{"formula": "CdGeN2", "sg": "Pna21", "xc": "r²SCAN", "shear elastic modulus [GPa]": 75.6, "Young's modulus of elasticity [GPa]": 196}
{"formula": "NiFeF7", "sg": "P-1", "xc": "r²SCAN", "largest atom-resolved magnetic moment [Bohr magnetons]": 3.05, "saturation magnetisation μ_0M_s [T]": 0.00, "energetic preference for ferromagnetism over the lowest-lying alternative ordering [meV per magnetic atom]": -8}
{"formula": "AgNaO", "sg": "P-42m", "case": "2/2 SL", "xc": "TPSS", "remark": "doubtful: it includes the strain energy of another functional's geometry", "heat of formation [eV/atom]": -0.57}
{"formula": "YCo2Ni3P3", "sg": "Cmcm", "xc": "r²SCAN", "D_calc [g cm⁻³]": 6.90, "E_coh per atom [eV/atom]": 4.98, "total density of states (TDOS) at EF [per eV per atom]": 0.47}
{"formula": "ordered Hf0.5Zr0.5SeTe", "case": "isolated sheet, uniaxial strain εxx = +6%, x ∥ shortest lattice vector", "xc": "GGA-PBE", "remark": "doubtful: the gap is so narrow that the bands may be crossed or inverted", "calculated bandgap energy [eV]": 0.05}
{"formula": "alpha-CsPbI3", "sg": "Pm-3m", "xc": "r2SCAN+rVV10", "electron effective mass for density of states calculations [m₀]": 0.73, "minimum directional electron effective mass [m₀]": 0.21, "m*e along the heaviest axis [m₀]": 0.21, "energy separation to the next conduction band at the CBM [eV]": 0.00, "density of states effective mass of holes mdh [m₀]": 0.14, "smallest principal effective mass of holes [m₀]": 0.15}
{"formula": "BGaP2", "sg": "P3m1", "xc": "HSE06@PBE", "calculated bandgap energy [eV]": 1.02}
{"formula": "hcp Zn", "case": "+2.4% (0001) biaxial strain", "xc": "GGA-PBEsol", "phonon-limited basal-plane resistivity at 300 K [μΩ·cm]": 7.887, "ρph(300 K) along c [μΩ·cm]": 4.959, "electron-phonon coupling parameter": 0.468, "electron mean free path at 300 K [nm]": 13.83, "measured": "unstrained Zn (P63/mmc): electron–phonon coupling constant 0.38 (by McMillan's formula, from Tc and Debye temperature, mu* = 0.1); unstrained Zn (hcp, P63/mmc): resistivity 6.16 μΩ cm (single crystal, along c, 293 K); unstrained Zn (hexagonal, P63/mmc): resistivity 5.9 μΩ cm (single crystal, in the basal plane, 298 K)"}
{"formula": "Cd3Cl2I4", "sg": "Pmmn", "xc": "r2SCAN, of the electrons alone, at long wavelengths", "double refraction": 0.131, "refr. index": 2.071}
{"formula": "ordered Si0.5Ge0.5", "sg": "Pmma", "case": "(001) facet, 22.4 Å slab, dangling bonds saturated with H", "xc": "HSE06@PBE", "E_vac − E_CBM [eV]": 3.56}
{"formula": "löllingite (As2Fe)", "case": "pressure: 20 GPa", "xc": "PET-OMAD-S (machine-learned potential)", "volume [Å³ per atom]": 13.3, "measured": "As2Fe (Pnnm) at ambient pressure: volume 15.19 Å³/atom (diffraction)"}
{"formula": "Al2CuPt", "sg": "P-6m2", "xc": "DFT-LDA", "volume [Å³ per atom]": 13.9}
{"formula": "AlNbPtRu", "sg": "P4mm", "xc": "GGA-PBEsol", "elastic stiffness coefficient c13 [GPa]": 199.6, "elastic stiffness coefficient c33 [GPa]": 311.4, "elastic stiffness coefficient c44 [GPa]": 120.8, "orientationally averaged unscreened plasma frequency [eV]": 5.155, "bare in-plane plasma frequency ωp,ab [eV]": 5.124, "ωp ∥ c [eV]": 5.218}
{"formula": "BiCd2O6V", "sg": "Cmc2_1", "xc": "r²SCAN", "net magnetic moment μ [μB/atom]": 0.00}
{"formula": "GaLiMn4Se6", "sg": "P6_3", "xc": "HSE", "calculated minimum direct band gap [eV]": 2.69, "D_calc [g cm⁻³]": 4.24}
{"formula": "La2ScNi2", "sg": "R-3", "xc": "r²SCAN", "net magnetic moment μ [μB/atom]": 0.00}
{"formula": "InMnNi2", "sg": "Fm-3m", "case": "(110) facet", "xc": "PET-MAD, on a structure that it relaxed and DFT didn't", "H adsorption energy from a machine-learned potential (structure relaxed with the same potential) [eV]": -0.86, "energy of adsorption of CH3 from a machine-learning force field (MLFF) at the MLFF-relaxed geometry [eV]": 0.03, "difference in adsorption energies (H minus CH3) from geometry optimisation with a machine-learned force field [eV]": -0.89}
{"formula": "cubic Laves phase V2Zr", "xc": "GGA-PBE", "D(E) averaged from about 0.2 eV below to about 0.2 eV above EF [states/eV per atom]": 2.061}
{"formula": "Rb2K2BeAs2", "sg": "R-3m", "xc": "r2SCAN+rVV10", "net magnetic moment μ [μB/atom]": 0.00}
{"formula": "O6RhSr2Ta", "sg": "I4/m", "xc": "HSE", "calculated bandgap energy [eV]": 3.03}
{"formula": "Cl6Cs2NaSb", "sg": "R3m", "xc": "G0W0 with spin-orbit coupling", "calculated bandgap energy [eV]": 5.76}
{"formula": "BeN2Th", "sg": "I-42d", "xc": "r2SCAN+rVV10", "maximum eigenvalue of the hole effective-mass tensor [m₀]": 2.15, "vertical energy spacing from the valence band edge to the next band below [eV]": 0.30, "smallest splitting between the lowest and next conduction bands near the conduction band minimum [eV]": 0.73, "minimum energy spacing between the highest and second-highest valence bands near the band edge [eV]": 0.23, "energy of the lowest opposite-spin conduction state above the conduction band minimum [eV]": 0.00, "absolute VBM offset between spin channels [eV]": 0.00}
{"formula": "CrB-type SiSr", "xc": "r2SCAN+rVV10", "heat of formation [eV/atom]": -0.57, "measured": "formation enthalpy -0.5358 eV/atom (powder, 298 K, Knudsen effusion mass spectrometry and weight loss)"}
{"formula": "HfSe6SnZr", "sg": "Cm", "case": "isolated sheet, 1-layer", "xc": "PBE+D3(BJ)", "cleavage energy [J/m²]": 0.38}
{"formula": "spinel Ni3Se4", "case": "double counting: fixed, kelvin: 600", "xc": "PBEsol+DMFT at 600 K with a fixed double counting, paramagnetic", "DMFT spectral gap in the paramagnetic state [eV]": 0.0, "DMFT mass enhancement": 1.3, "DMFT Sommerfeld coefficient Cel/T per formula unit [mJ/(mol K²)]": 15.3, "largest persistent on-site moment along one axis in the paramagnetic DMFT solution [Bohr magnetons]": 0.1, "maximum root-mean-square z component of the instantaneous local moment in DMFT [Bohr magnetons]": 1.09, "measured": "Ni3Se4 (C2/m): band gap 0 eV (metallic, no gap)"}
{"formula": "TaW2", "sg": "I4/mmm", "case": "in the TaNi2 lattice", "xc": "PET-OMAD-S (machine-learned potential)", "lowest ω_opt(Γ) (< 0 if imaginary) [cm^-1]": 237.7}
{"formula": "chalcopyrite AgInS2", "sg": "I-42d", "xc": "HSE", "calculated minimum direct band gap [eV]": 1.47, "measured": "band gap 1.9 eV (chalcopyrite)"}
{"formula": "Sn2SSe3", "sg": "C2/m", "case": "+2% biaxial strain in the (100) plane", "xc": "PBE+D3(BJ)", "cell length a [angstrom]": 24.22, "b lattice parameter [angstrom]": 3.877, "c lattice constant [angstrom]": 6.705, "D_calc [g cm⁻³]": 5.556, "average nearest-neighbor distance [angstrom]": 2.698, "shortest Se nearest-neighbour distance [angstrom]": 2.734}
{"formula": "Li3VO4·8H2O", "sg": "P1", "xc": "evGW0 from r2SCAN", "lowest direct quasiparticle bandgap at the evGW₀ level [eV]": 7.79}
{"formula": "MgAgAs-type AuLuSn", "xc": "r²SCAN", "volume [Å³ per atom]": 24.0, "measured": "volume 23.58 Å³/atom (diffraction)"}
{"formula": "K2Sn(BO3)2", "sg": "R-3m", "xc": "HSE06, on the structure from r2SCAN", "high-frequency dielectric constant (HSE06)": 2.74}
{"formula": "Co2NbRh", "sg": "P4/mmm", "xc": "MACE-MPA-0 (machine-learned potential)", "compression modulus [GPa]": 247}